With r2SCAN+U, we obtain for Rb2NiPdF6 (R-3m, rhombohedral) a ΔH_f of -2.4 eV per atom.

Calculations on FrLaO2 (I-42d) with r2SCAN, of the electrons alone, at long wavelengths yield a refraction index of 1.847 and a refractive index anisotropy (Δn) of 0.043.

With r²SCAN, we obtain for hcp La an atomic volume of 38 Å³ per atom. Measurements on La (Fm-3m) find a volume of 37.03 Å³/atom (diffraction).

Calculations on monoclinic Ag3VO4 with r2SCAN+rVV10 yield a D_calc of 6.46 g cm⁻³, an energy above the convex hull of competing phases of -38 meV/atom and a cohesive energy E_c of 4.50 eV per atom.

With r²SCAN, we obtain for CsRb2Ta(O2)4 (I-42m) a computed VBM–CBM gap of 3.9 eV.

With r²SCAN, we obtain for CdAu(CN)3 (P2_1/m, monoclinic) a D_calc of 4.48 g cm⁻³, an energy above the convex hull of competing phases of 409 meV/atom and a cohesive energy E_c of 4.86 eV per atom.

Calculations on Cs2AuSbCl6 (Fm-3m) with r2SCAN+rVV10 yield an electron density-of-states effective mass of 0.70 m_0, a lightest principal electron mass of 0.28 m_0, a maximum directional electron effective mass of 0.28 m_0, an energy separation to the next conduction band at the CBM of 2.98 eV, a valence-band DOS effective mass of 0.93 m_0 and a hole effective mass in the lightest direction of 0.31 m_0.

With LDA, we obtain for TiN deposited on a bilayer of 1.8-nm-thick HfO2 atop 0.75-nm-thick SiO2, with 1 Pt incorporated in the contact plane and 1 Al and 1 Y in the capping plane a transistor threshold voltage V_TH of 0.159 V, a log₁₀ of the leakage current density through the gate stack of -3.57 A/cm², a number of channel carriers per unit area of 8.01 10¹²/cm², an effective work function of the gate electrode (Φ_m,eff) of 4.37 eV and a separation work of 7.55 J/m^2.

With r²SCAN, we obtain for LiNiAsH (P-6m2, hexagonal) a ΔH_f of -0.3 eV per atom.

With PBEsol, we obtain for SrMgO4 (P21/c) a total (electronic + ionic) dielectric constant of 11.

Calculations on 3C-SiC (F-43m, cubic) (+1.5% biaxial strain in the (110) plane) with LDA yield an effective mass of electrons of 0.28 m_0. In the lab, unstrained SiC (3C, F-43m) shows an electron mass of 0.32 m_e (conductivity).

With scattering in proportion to the density of states in r2SCAN, we obtain for beta-PtO2 (Pnnm) (temperature: 600) a Seebeck coefficient S at 600 K and zero doping for a scattering rate proportional to the density of states of 45 μV K⁻¹.

Calculations on the (11-20) facet of NpAl2Si2 (P-3m1, trigonal) with RPBE yield an E_ads(H) from RPBE of -0.75 eV.

With r²SCAN, we obtain for KSbO2 (C2/c, monoclinic) an atomic volume of 19 Å³ per atom.

Calculations on CsAgH2 (P4/mmm) with AFQMC on cohesion (with the RPA's size correction) yield a cohesive energy from auxiliary-field quantum Monte Carlo of 2.18 eV per atom and a correlation fraction of the cohesive energy (E_coh^corr/E_coh) of 40 %.

Calculations on SnI2 (Pmmn) with optB86b-vdW yield a magnetization M of 0.0 μB per atom.

With HSE06, we obtain for Ba(BH4)2 (Fm-3m, cubic) a computed min. direct gap of 6.11 eV.

With r²SCAN, we obtain for CsTeF7 (R3, rhombohedral) an atomic volume of 17 Å³ per atom.

Calculations on body-centered cubic W with PBE yield an atomic volume of 16 Å³ per atom. Measurements on it find a volume of 15.85 Å³/atom (diffraction).

With r²SCAN, we obtain for Gd3ScO6 (R-3, rhombohedral) a D_calc of 6.93 g cm⁻³, an energy above the convex hull of competing phases of -2 meV/atom and a cohesive energy E_c of 7.08 eV per atom.

With r2SCAN+rVV10, we obtain for K2TaCl6 (I4/mmm, tetragonal) a magnetization M of 0.0 μB per atom.

With a learned potential, which relaxed it where DFT didn't, we obtain for Ti2Pt2AlSb (R3m, rhombohedral) a MLIP equilibrium volume V_0 of 18.55 Å³ per atom, a MLIP formation energy of the MLIP-relaxed structure of -0.886 eV per atom and an energy above hull after MLIP-only relaxation of -28 meV/atom.

With r2SCAN+U, we obtain for Fe4B6O13 (I-42m, tetragonal) a modulus of rigidity (G) of 76 GPa and an E of 202 GPa.

Calculations on YThSe2 (R-3m) (wavelength: 633, thickness: 10) with PBEsol, from the optical spectrum yield an intraband plasma frequency of 5.56 eV.

Calculations on 1H-CaAlSi with r2SCAN+rVV10 yield a ΔH_f of -0.5 eV per atom.

Calculations on InAlN2 (R3m) with LDA yield an atomic volume of 13 Å³ per atom.

Calculations on CsSbBr6 (R-3m, rhombohedral) with r2SCAN+rVV10 yield a D_calc of 4.36 g cm⁻³, an energy above the convex hull of competing phases of 36 meV/atom and a cohesive energy E_c of 2.46 eV per atom.

With r²SCAN, we obtain for Ag3VSe4 (I-43m, cubic) a D_calc of 6.750 g cm⁻³, an average nearest-neighbour interatomic distance of 2.519 Å, a cell length a of 6.978 Å and a mean distance between the silver site and the 4 closest atoms of 2.864 Å.

With r²SCAN, we obtain for CsNaTe (P4/nmm) an ε_∞ (r2SCAN) of 3.97.

Calculations on LaSI (Pbca, orthorhombic) with r²SCAN yield a D_calc of 5.08 g cm⁻³, an energy above the convex hull of competing phases of 20 meV/atom and a cohesive energy E_c of 4.92 eV per atom. Measurements on LaSI (Pbca) find a density of 5.18 g/cm³ (orthorhombic, X-ray density).

With PBEsol, we obtain for B2 AuZn (Pm-3m) (-0.5% uniaxial strain along [111]) a cell length a of 3.126 Å, a D_calc of 14.26 g cm⁻³, an average nearest-neighbour interatomic distance of 2.696 Å, a smallest first-neighbour distance of gold of 2.696 Å, a maximum distance from Au to its first-shell neighbors of 2.712 Å and a ⟨ε_⊥⟩ of 0.153 %. Measurements on unstrained AuZn (CsCl type (B2), Pm-3m) find a = 3.152 Å.

Calculations on Yb3AlC (Pm-3m) with r²SCAN yield an atomic volume of 23 Å³ per atom.